Simulation summary

r2SCAN+rVV10 run on glassy Ge16S30Se54 (remark: a learned potential made the glass; this method failed its lab check; its conductivities tend to be low) finished: Allen-Feldman thermal conductivity (600 K) = 0.121 W/(m K)
DFT (r2SCAN) run on Li5AgTa2Te8 (P-42m) finished: volume = 35.9 Å³/atom
DFT (r2SCAN) run on Be3Ir–amorphous ZrO2 interface (remark: a learned potential made the glass) finished: work function of the parted electrode = 4.032 eV, unrelaxed work of separation = 3.713 J/m²
DFT (r2SCAN) run on BaPt2Zn2 (I4/mmm), under 3 GPa pressure finished: volume = 20.3 Å³/atom
DFT (r2SCAN) run on YRh4P2 (P4_2/mnm) finished: permittivity at 633 nm (ε1) = -5.7, permittivity at 633 nm (ε2) = 28
DFT (r2SCAN) run on NaBrF2 (P6_3/mmc), [0001] axis strained by -1.5%, remaining dimensions unchanged finished: lowest optical phonon at the zone centre (negative if imaginary) = -47.77 cm⁻¹, mean electronic relative permittivity = 2.380, long-wavelength refractive index (mean over directions) = 1.543, birefringence (extraordinary less ordinary index) = 0.266
DFT (r2SCAN) run on HfTi4Sn (P6/mmm) finished: electrons per atom (filled shells, Sn 5p) = 3.2, band centre from the Fermi level (filled shells, Sn 5p) = -3.14 eV
r2SCAN+U run on Na2Mn3Cl8 (R-3m) finished: isochoric specific heat at 298 K = 0.623 J/(g K)
DFT (r2SCAN) run on Sr2ScPt4Zn3 (P-4m2) finished: interband ε2 (0.5 eV) = 52, interband ε2 (0.75 eV) = 36, interband ε2 (1 eV) = 27, interband ε2 (1.25 eV) = 30, interband ε2 (1.5 eV) = 28, interband ε2 (2 eV) = 14
DFT (r2SCAN) run on CuTiF6 (P-1) finished: energy above hull = 0.0 meV/atom, cohesive energy = 4.71 eV/atom, density = 3.70 g/cm³
r2SCAN+rVV10 run on CrTeSe4 (C2/m), 600 K finished: lattice thermal conductivity within one 100 nm grain (a) = 1.2 W/(m K), lattice thermal conductivity within one 100 nm grain (b) = 4.9 W/(m K), lattice thermal conductivity within one 100 nm grain (c) = 3.8 W/(m K)
DFT (r2SCAN) run on BaMg9Al2 (I4_1/amd) finished: formation energy = -0.08 eV/atom
DFT (r2SCAN) run on Ba(AsF6)(BF4) (Pnma) finished: quadrupole coupling size (B) = 0.037 MHz, highest NQR line (B) = 0.020 MHz, field gradient Vzz (As) = -2.97 ×10²¹ V/m², field gradient's asymmetry (As) = 0.03, quadrupole coupling size (As) = 22.4 MHz, highest NQR line (As) = 11.2 MHz
DFT (LDA) run on Sb2STe2 (R-3m), nanosheet, 1-layer finished: cleavage energy = 0.28 J/m2
DFT (r2SCAN) run on Hf2CrNi (P4/mmm) finished: magnetisation = 0.27 T, spin polarisation at Fermi level = -8 %
DFT-PBEsol run on GaAsO3 (R3m) finished: volume = 12.4 Å³/atom
r2SCAN+U run on Na2FeF5 (C2/c) (remark: without scattering by spins) finished: lattice thermal conductivity along a at 300 K by the Boltzmann equation in r2SCAN+U = 1.35 W/(m K), lattice thermal conductivity along b at 300 K by the Boltzmann equation in r2SCAN+U = 1.29 W/(m K), lattice thermal conductivity along c at 300 K by the Boltzmann equation in r2SCAN+U = 1.97 W/(m K), lattice thermal conductivity in its best direction at 300 K by the Boltzmann equation in r2SCAN+U = 1.98 W/(m K), mean lattice thermal conductivity with one isotope of each element at 300 K by the Boltzmann equation in r2SCAN+U = 1.51 W/(m K)
DFT-PBEsol run on PbO (Pm-3m) finished: volume = 15.7 Å³/atom [experimental value: PbO (P4/nmm): volume = 19.88 Å³/atom (300 K, diffraction)]
DFT (r2SCAN) run on Mg2Pd3In5 (Cmc2_1) finished: states at the Fermi level per eV per atom of its element (Pd 4d) = 0.17, states at the Fermi level per eV per atom of its element (In 5s) = 0.11, states at the Fermi level per eV per atom of its element (In 5p) = 0.40
r2SCAN+rVV10 with HSE06 band edges run on MoSeS (P-3m1), nickel-on-molybdenum substitution (remark: further charges may be stable) finished: zero phonon line (electron capture at charge 0) = 0.77 eV, relaxation energy (electron capture at charge 0) = 0.07 eV, emission peak if radiative (electron capture at charge 0) = 0.70 eV, emission width at 300 K (electron capture at charge 0) = 0.14 eV
DFT (r2SCAN) run on La2MgNi4Sb3 (P-4m2) finished: unscreened plasma energy of free electrons = 3.50 eV, least unscreened plasma energy over polarisations = 2.83 eV, lowest plasmon = 14.75 eV, sunlight absorbed by an opaque piece = 50 %, daylight through a 10 nm film = 31 %, width of hyperbolic range = 0.00 eV
hybrid DFT (HSE06) run on Ca2CN2F2 (P-3m1) finished: theoretical smallest direct gap = 5.316 eV
hybrid DFT (HSE06) run on Ag2AlGaS4 (P3m1), (3,3) superlattice finished: electron effective mass = 0.43 m_e
r2SCAN+rVV10 run on C15H10BrFO3S (P-1) finished: theoretical least direct gap = 3.45 eV
DFT (r2SCAN) run on ScAuGaAl (Pmmm) finished: field gradient Vzz (Sc) = 0.47 ×10²¹ V/m², field gradient's asymmetry (Sc) = 0.74, quadrupole coupling size (Sc) = 2.52 MHz, highest NQR line (Sc) = 0.509 MHz, field gradient Vzz (Ga) = 6.80 ×10²¹ V/m², field gradient's asymmetry (Ga) = 0.93
Boltzmann equation in PET-MAD, on a structure that the potential relaxed and DFT didn't run on Cu2ZnGeSe4 (Pmn2_1), temperature: 300 finished: mean lattice thermal conductivity at 300 K by the Boltzmann equation in a learned potential = 5.00 W/(m K), lattice thermal conductivity in its best direction at 300 K by the Boltzmann equation in a learned potential = 5.18 W/(m K), lattice thermal conductivity in its worst direction at 300 K by the Boltzmann equation in a learned potential = 4.76 W/(m K), ratio of the best direction's lattice thermal conductivity to the worst's at 300 K by the Boltzmann equation in a learned potential = 1.09, mean lattice thermal conductivity with one isotope of each element at 300 K by the Boltzmann equation in a learned potential = 5.05 W/(m K), mean width of the phonons, as a share of their frequency, at 300 K by the Boltzmann equation in a learned potential = 2.70 % [experimental value: Cu2ZnGeSe4 (phase not stated): thermal conductivity = 3.21 W/(m K) (300 K)]
PBEsol+DMFT run on YCo2B2 (I4/mmm) finished: largest lasting moment of a d shell in the paramagnet = 0.038 μB, largest instantaneous moment of a d shell = 1.408 μB, mass enhancement of the quasiparticles = 1.147
DFT (r2SCAN) run on Ba3Pd8Ag (R3m) finished: absorption of a small sphere in water (400 to 700 nm) = 16 μm²/μm³, absorption of a small sphere in water (700 to 1350 nm) = 6.0 μm²/μm³
SOGGA11 run on AgCuZnSiSe4 (I-4) finished: lowest optical phonon at the zone centre (negative if imaginary) = -30.06 cm⁻¹
r2SCAN+rVV10 run on V3PdSb3 (P3_112) finished: largest atomic moment = 2.21 μB, magnetisation = 0.01 T, size of the spin polarisation at Fermi level = 5 %, lead of parallel spins over the best other order = -166.2 meV per magnetic atom
DFT (r2SCAN) run on BaNi2Cu2Au2ZnSn2 (Immm) finished: formation energy = -0.33 eV/atom
DFT (r2SCAN) run on In2GaAlSb3P (P1) finished: volume = 29.4 Å³/atom